DFT results

| crystal | symmetry | observed | functional | bulk modulus B [GPa] |
|---|---|---|---|---|
| Ca8CdPd3 | P422 | - | DFT-PBEsol | 38 |
| orthorhombic SnSe | Pnma | bulk modulus = 31.1 GPa (alpha-SnSe, GeS type, orthorhombic Pnma, synchrotron powder XRD in DAC) | HSE06+D3, Reuss's bound, as under hydrostatic pressure | 40 |
| Nb₂Cr₂C₃ | P4/mmm | - | DFT-PBEsol | 218 |
| YCuS₂ | Pnma | - | DFT-r2SCAN | 77 |
| LaY₂Sb₃ | Immm | - | r2SCAN+rVV10 | 62 |
| Bi₆MgNb₃O₁₈ | P1 | - | DFT-r2SCAN | 71 |
| Sc₄Pt₂PdCu | R3̄m | - | PET-OMat-S (machine-learned potential) | 116 |
| FePd₂Au₃ | P1̄ | - | DFT-r2SCAN | 164 |
| Y₃AuNiCuAl₃ | P6̄ | - | PET-OMat-S (machine-learned potential) | 85 |
| KLi₂(OH)₃ | P2₁/m | - | r2SCAN+rVV10 | 39 |
| NiAu₂GeO₄ | P2/m | - | r2SCAN+U | 174 |
| LaTaSi | P4/nmm | - | DFT-r2SCAN | 74 |
| V5SiC2 | I4/mcm | - | DFT-r2SCAN | 255 |
| RbInMo₂O₈ | P3̄m1 | - | DFT-r2SCAN | 32 |
| beta′-TiCu₄ | - | - | DFT-r2SCAN | 160 |
| VWRuPt | Pmmm | - | DFT-r2SCAN | 298 |
| Y₈Ag₂In | C2/m | - | DFT-r2SCAN | 52 |
| HfV₆P₄ | P6̄m2 | - | DFT-r2SCAN | 184 |
| Ta₄NiSi | P4/mcc | - | DFT-r2SCAN | 228 |
| HfIrSn | F4̄3m | - | DFT-PBEsol | 161 |
| Sc3Pd4 | R-3 | - | DFT-r2SCAN | 121 |
| LaIrSn2 | Immm | - | DFT-r2SCAN | 100 |
| C₁₀H₈O₈Zn | C2/c | - | r2SCAN+rVV10 | 23 |
| Sr₃YPd₄ | Cm | - | PET-MAD-S 1.6 (machine-learned potential) | 50 |